Simulation summary

La3AgSiS7 (P63), La vacancy, in the growth that favours it most by r2SCAN with HSE06 band edges (remark: further charges may be stable) → energy of defect formation with the Fermi level at the gap centre 1.60 eV
TaRu7 (P-6m2) by DFT (r2SCAN) → mean atomic volume 14.0 Å^3/atom
W3ReC4 (Pmm2) by DFT (r2SCAN) → density 15.86 g/cm3, atomisation energy per atom 7.86 eV/atom, density of states at the Fermi energy 0.152 per eV per atom
In3AgPdIrY3 (P-6) by DFT (r2SCAN) → reflectance at a wavelength of 450 nm 47 %, reflectance at a wavelength of 550 nm 52 %, reflectance at a wavelength of 633 nm 55 %, reflectance at a wavelength of 650 nm 55 %
PtTe2F (C2/m) by r2SCAN+rVV10 → formation energy from the elements -0.91 eV/atom
WNa3O4Cl (P4/nmm), sulfur on the oxygen site, 1/16 substitution by optB86b-vdW → calculated largest energy gap near the Fermi level 3.762 eV, calculated highest occupied to lowest unoccupied eigenvalue gap 3.762 eV
copper iron iridium sulfide CuFeIrS4 (Imma) by DFT (r2SCAN) → formation energy from the elements -0.47 eV/atom
Mg2C3 (magnesium sesquicarbide) (C2/m) by r2SCAN with spin–orbit coupling → S (undoped, τ ∝ 1/DOS, 900 K) -902 μV/K
magnesium silicide Mg9Si5 (R-3c) by DFT (r2SCAN) → C_abs/V of a small sphere in water (400–700 nm) 6.1 μm²/μm³, C_abs/V of a small sphere in water (700–1350 nm) 1.2 μm²/μm³
Heusler Ni2MgSb by DFT (r2SCAN) → Ni 3d electron count per atom (filled states) 9.1, mean energy of the filled nickel 3d states measured from the Fermi level -1.91 eV, Sb 5s electron count per atom (filled states) 1.6, mean energy of the filled antimony 5s states measured from the Fermi level -11.02 eV, Sb 5p electron count per atom (filled states) 4.1, mean energy of the filled antimony 5p states measured from the Fermi level -4.93 eV
rock-salt europium(II) sulfide (Fm-3m) by rev-vdW-DF2 → K_0 58 GPa [lab value: bulk modulus = 61.5 GPa (NaCl-type (B1), X-ray diffraction under pressure)]
Mg2PdAu (Fm-3m) by DFT (r2SCAN) (remark: metallic, and in good metals electrons carry most of the heat) → Pugh ratio (K/G) 2.95, longitudinal wave speed c_L 4.05 km s⁻¹, shear-wave speed c_s 1.96 km s⁻¹, average sound speed v_avg 2.20 km s⁻¹, characteristic Debye temperature Θ 257 K, minimum phonon thermal conductivity 0.68 W/mK
BaScPt2Ga2 (P-3m1) by DFT (r2SCAN) → Re ε_r at 633 nm wavelength -1.6, imaginary part of the dielectric function at 633 nm 12
LaHTe (P-6m2) by DFT (r2SCAN) → effective mass of holes in the a–b plane 0.45 m0, effective mass of holes in the c direction 3.2 m0
zircon-type gadolinium arsenate by hybrid DFT (HSE06) → calculated bandgap 6.06 eV
RbCrS2O8 (P-3) by PBEsol+DMFT → largest paramagnetic-state d-shell local moment at long times 2.939 μ_B, largest equal-time local magnetic moment of any d shell 3.074 μ_B